First-principles data

monoclinic CuBaB₂O₅ (space group C2) by HSE06+D3 (remark: in its own antiferromagnetic order) -> net moment 0.00 μB per atom
monoclinic MoTaNaO₆ (space group Cc) by hybrid DFT (HSE06) -> net moment 0.00 μB per atom
TiPd5Si4 (space group P4/mmm) by DFT (r2SCAN) -> net moment 0.12 μB per atom
tetragonal europium dicarbide (space group I4/mmm) by DFT (r2SCAN) -> net moment 0.00 μB per atom [lab value: saturation moment per atom = 2.333 μB (magnetization)]
hexagonal titanium monoarsenide (space group P6̄m2), (0001) plane strained biaxially by -2% by WC -> net moment 0.36 μB per atom
tetragonal NbTaSe (space group P4/nmm) by r2SCAN+D4 -> net moment 0.00 μB per atom
monoclinic Al₅Fe₂Ge₃ (space group Cm) by DFT (r2SCAN) -> net moment 0.00 μB per atom
tetragonal Mn₂YBaO₅ (space group P4/nmm) by r2SCAN+U -> net moment 0.00 μB per atom [lab value: saturation moment per atom = 0.1056 μB (powder, magnetization)]
monoclinic Ce₄Ge₅Si₂ (space group Cm) by DFT (r2SCAN) (remark: the magnetic order is undecided) -> net moment 0.00 μB per atom
orthorhombic SnZrSe₄ (space group Imm2) by rev-vdW-DF2 -> net moment 0.00 μB per atom
tetragonal Ga₃Th₄La₃ (space group P4bm) by DFT (r2SCAN) (remark: the magnetic order is undecided) -> net moment 0.02 μB per atom
orthorhombic In₃Zr₃Sc₂ (space group Pmmm) by DFT (r2SCAN) -> net moment 0.00 μB per atom
EuC6 (space group P63/mmc) by DFT (r2SCAN) -> net moment 0.00 μB per atom
NaFe3(CO3)4 (space group R32) by r2SCAN+U -> net moment 0.00 μB per atom
tetragonal ScGdSi (space group I4/mmm) by DFT (r2SCAN) -> net moment 2.69 μB per atom
trigonal V₂Sc₄O₉ (space group P3̄c1) by r2SCANh (remark: the magnetic order is undecided) -> net moment 0.27 μB per atom